Simulation summary

Q: What does r²SCAN+U give for Ni3PtO2(BO3)2 (space group C2/m, #12) (at 600 K)?
A: The κL is 10 W/mK, the kL (no isotope scattering) is 10 W/mK, the κL at 100 nm grain size is 6.9 W/mK, the phononic thermal diffusivity is 2.8 mm²/s, the CV is 3.74 MJ/(m³ K) and the Cv-weighted anharmonic phonon linewidth as % of frequency is 2.3.

Q: What does r2SCAN meta-GGA give for Ti2Ni2AlSb (space group I-42d, #122) (at 600 K)?
A: The κ_lat (a axis) is 6.5 W/mK, the κph ∥ b is 6.5 W/mK and the c-axis phonon thermal conductivity kph is 5.8 W/mK.

Q: What does r²SCAN+U give for LiCoF4 (space group P21/c) (at 300 K)?
A: The κL is 3.5 W/mK, the kL (no isotope scattering) is 3.5 W/mK, the κL at 100 nm grain size is 3.2 W/mK, the phononic thermal diffusivity is 1.1 mm²/s, the CV is 3.21 MJ/(m³ K) and the Cv-weighted anharmonic phonon linewidth as % of frequency is 5.2.

Task: estimate the r²SCAN+U result for BaNiTeO6 (space group P312, #149) (at 300 K).
Answer: κL 9.0 W/mK, kL (no isotope scattering) 9.2 W/mK, κL at 100 nm grain size 6.4 W/mK, phononic thermal diffusivity 4.3 mm²/s, CV 2.11 MJ/(m³ K) and Cv-weighted anharmonic phonon linewidth as % of frequency 0.77

Experimentally, In2Se3 (α) has a thermal conductivity of 1.05 W/(m K) (300 K). Experimentally, In2Se3 (β, R-3m) has a thermal conductivity of 60 W/(m K) (in the basal plane, 35 nm thick layer, micro-Raman with FEA).
Task: estimate the r²SCAN+rVV10 result for diindium triselenide (space group Cc, #9) (at 300 K).
Answer: κ_lat (a axis) 2.5 W/mK, κph ∥ b 1.7 W/mK and c-axis phonon thermal conductivity kph 2.5 W/mK

Q: What does r²SCAN+U give for Na2CaVO(PO4)2 (space group Pnma, #62) (at 600 K)?
A: The κ_lat (a axis) is 1.6 W/mK, the κph ∥ b is 1.9 W/mK and the c-axis phonon thermal conductivity kph is 1.4 W/mK.

Task: estimate the r²SCAN+rVV10 result for Cu2ZnSnTe3Se (space group Cm, #8) (at 300 K).
Answer: κ_lat (a axis) 8.3 W/mK, κph ∥ b 8.1 W/mK and c-axis phonon thermal conductivity kph 7.7 W/mK

Task: estimate the r2SCAN meta-GGA result for Nb2Ru3Sn2 (space group R3m, #160) (at 300 K).
Answer: κL 10 W/mK, kL (no isotope scattering) 11 W/mK, κL at 100 nm grain size 6.2 W/mK, phononic thermal diffusivity 4.6 mm²/s, CV 2.22 MJ/(m³ K) and Cv-weighted anharmonic phonon linewidth as % of frequency 0.48

Task: estimate the r2SCAN meta-GGA result for CaCuMg14O16 (space group Pmmm, #47) (at 600 K).
Answer: κL 9.0 W/mK, kL (no isotope scattering) 9.0 W/mK, κL at 100 nm grain size 5.4 W/mK, phononic thermal diffusivity 2.2 mm²/s, CV 3.99 MJ/(m³ K) and Cv-weighted anharmonic phonon linewidth as % of frequency 3.3

Task: estimate the r2SCAN meta-GGA result for lanthanum orthoantimonate (space group P2_1/c, #14) (at 600 K).
Answer: κ_lat (a axis) 1.7 W/mK, κph ∥ b 1.7 W/mK and c-axis phonon thermal conductivity kph 1.4 W/mK

Experimentally, InSiTe3 (P-3) has a thermal conductivity of 0.75 W/(m K) (polycrystal, 95% dense, 295 K, laser flash).
Task: estimate the r²SCAN+rVV10 result for InSiTe3 (space group P-31m, #162) (at 300 K).
Answer: κ_lat (a axis) 2.4 W/mK, κph ∥ b 2.4 W/mK and c-axis phonon thermal conductivity kph 0.91 W/mK

Task: estimate the r2SCAN meta-GGA result for Ag2ScInS4 (space group I-4, #82) (at 300 K).
Answer: κL 0.59 W/mK, kL (no isotope scattering) 0.59 W/mK, κL at 100 nm grain size 0.48 W/mK, phononic thermal diffusivity 0.38 mm²/s, CV 1.56 MJ/(m³ K) and Cv-weighted anharmonic phonon linewidth as % of frequency 5.0

Task: estimate the r2SCAN meta-GGA result for LaSb5O12 (space group R-3m, #166) (at 600 K).
Answer: κ_lat (a axis) 3.3 W/mK, κph ∥ b 3.3 W/mK and c-axis phonon thermal conductivity kph 1.9 W/mK

Q: What does r2SCAN meta-GGA give for Ca2PdO4 (space group Pbam, #55) (at 300 K)?
A: The κ_lat (a axis) is 8.0 W/mK, the κph ∥ b is 12 W/mK and the c-axis phonon thermal conductivity kph is 27 W/mK.

Task: estimate the r2SCAN meta-GGA result for Zn2Ge3O8 (space group C2/m, #12) (at 600 K).
Answer: κ_lat (a axis) 4.6 W/mK, κph ∥ b 4.9 W/mK and c-axis phonon thermal conductivity kph 6.4 W/mK

Task: estimate the r2SCAN meta-GGA result for CaMnGe (space group P4/nmm, #129) (at 300 K).
Answer: κL 6.7 W/mK, kL (no isotope scattering) 7.1 W/mK, κL at 100 nm grain size 4.8 W/mK, phononic thermal diffusivity 3.7 mm²/s, CV 1.84 MJ/(m³ K) and Cv-weighted anharmonic phonon linewidth as % of frequency 0.57

Task: estimate the r2SCAN meta-GGA result for KNd2NbO6 (space group C2/m, #12) (at 300 K).
Answer: κL 4.2 W/mK, kL (no isotope scattering) 4.2 W/mK, κL at 100 nm grain size 2.9 W/mK, phononic thermal diffusivity 1.9 mm²/s, CV 2.20 MJ/(m³ K) and Cv-weighted anharmonic phonon linewidth as % of frequency 2.5

In experiments on SrCd2Sb2 (P-3m1), the thermal conductivity is 2 W/(m K) (polycrystal, 300 K, less the electrons' part).
Q: What does r²SCAN+rVV10 give for SrCd2Sb2 (space group P-3m1, #164) (at 300 K)?
A: The κL is 2.6 W/mK, the kL (no isotope scattering) is 2.7 W/mK, the κL at 100 nm grain size is 1.6 W/mK, the phononic thermal diffusivity is 2.0 mm²/s, the CV is 1.34 MJ/(m³ K) and the Cv-weighted anharmonic phonon linewidth as % of frequency is 2.9.

Q: What does r2SCAN meta-GGA give for CuMoO4-III (space group P-1) (at 300 K)?
A: The κL is 6.5 W/mK, the kL (no isotope scattering) is 6.6 W/mK, the κL at 100 nm grain size is 4.6 W/mK, the phononic thermal diffusivity is 2.4 mm²/s, the CV is 2.77 MJ/(m³ K) and the Cv-weighted anharmonic phonon linewidth as % of frequency is 2.0.

Q: What does r²SCAN+rVV10 give for WMo3Se2S6 (space group P-6m2) (at 300 K)?
A: The κ_lat (a axis) is 100 W/mK, the κph ∥ b is 100 W/mK and the c-axis phonon thermal conductivity kph is 1.4 W/mK.

Q: What does r²SCAN+rVV10 give for Sr2SnSbAs (space group P21/m) (at 600 K)?
A: The κL is 0.95 W/mK, the kL (no isotope scattering) is 0.95 W/mK, the κL at 100 nm grain size is 0.75 W/mK, the phononic thermal diffusivity is 0.78 mm²/s, the CV is 1.21 MJ/(m³ K) and the Cv-weighted anharmonic phonon linewidth as % of frequency is 4.4.

Q: What does r2SCAN meta-GGA give for Ba2IrO5 (space group Pnma, #62) (at 300 K)?
A: The κ_lat (a axis) is 1.3 W/mK, the κph ∥ b is 2.4 W/mK and the c-axis phonon thermal conductivity kph is 1.1 W/mK.

Task: estimate the r2SCAN meta-GGA result for NaMgAs (space group P4/nmm, #129) (at 300 K).
Answer: κL 2.3 W/mK, kL (no isotope scattering) 2.4 W/mK, κL at 100 nm grain size 1.9 W/mK, phononic thermal diffusivity 1.4 mm²/s, CV 1.70 MJ/(m³ K) and Cv-weighted anharmonic phonon linewidth as % of frequency 5.6

Task: estimate the r²SCAN+U result for buetschliite-type K2Mn(SeO3)2 (at 300 K).
Answer: κ_lat (a axis) 1.7 W/mK, κph ∥ b 1.7 W/mK and c-axis phonon thermal conductivity kph 0.91 W/mK

Q: What does r²SCAN+rVV10 give for Ge4Se3S (space group P-1) (at 300 K)?
A: The κ_lat (a axis) is 5.0 W/mK, the κph ∥ b is 4.8 W/mK and the c-axis phonon thermal conductivity kph is 2.1 W/mK.

Task: estimate the r2SCAN meta-GGA result for Mg3MoO6 (space group R3, #146) (at 300 K).
Answer: κL 6.5 W/mK, kL (no isotope scattering) 6.6 W/mK, κL at 100 nm grain size 4.5 W/mK, phononic thermal diffusivity 2.2 mm²/s, CV 2.92 MJ/(m³ K) and Cv-weighted anharmonic phonon linewidth as % of frequency 2.0

Task: estimate the r²SCAN+rVV10 result for Rb2CaEuSb2 (space group P-4m2, #115) (at 300 K).
Answer: κL 1.0 W/mK, kL (no isotope scattering) 1.0 W/mK, κL at 100 nm grain size 0.75 W/mK, phononic thermal diffusivity 1.1 mm²/s, CV 0.98 MJ/(m³ K) and Cv-weighted anharmonic phonon linewidth as % of frequency 3.2

Task: estimate the r2SCAN meta-GGA result for LaZnSbO (space group P4/nmm, #129) (at 600 K).
Answer: κL 1.8 W/mK, kL (no isotope scattering) 1.8 W/mK, κL at 100 nm grain size 1.5 W/mK, phononic thermal diffusivity 0.94 mm²/s, CV 1.89 MJ/(m³ K) and Cv-weighted anharmonic phonon linewidth as % of frequency 5.8

Task: estimate the r²SCAN+rVV10 result for matlockite-type barium fluoroiodide (at 600 K).
Answer: κ_lat (a axis) 1.2 W/mK, κph ∥ b 1.2 W/mK and c-axis phonon thermal conductivity kph 0.69 W/mK

Q: What does r²SCAN+U give for Y3MoO6 (space group R-3, #148) (at 300 K)?
A: The κ_lat (a axis) is 16 W/mK, the κph ∥ b is 16 W/mK and the c-axis phonon thermal conductivity kph is 14 W/mK.

Task: estimate the r2SCAN meta-GGA result for NdEr3S6 (space group P2_1/m, #11) (at 600 K).
Answer: κ_lat (a axis) 1.3 W/mK, κph ∥ b 2.2 W/mK and c-axis phonon thermal conductivity kph 1.8 W/mK

Task: estimate the r2SCAN meta-GGA result for CaIr2P2 (space group P3221) (at 300 K).
Answer: κL 4.9 W/mK, kL (no isotope scattering) 4.9 W/mK, κL at 100 nm grain size 3.0 W/mK, phononic thermal diffusivity 2.4 mm²/s, CV 2.05 MJ/(m³ K) and Cv-weighted anharmonic phonon linewidth as % of frequency 1.0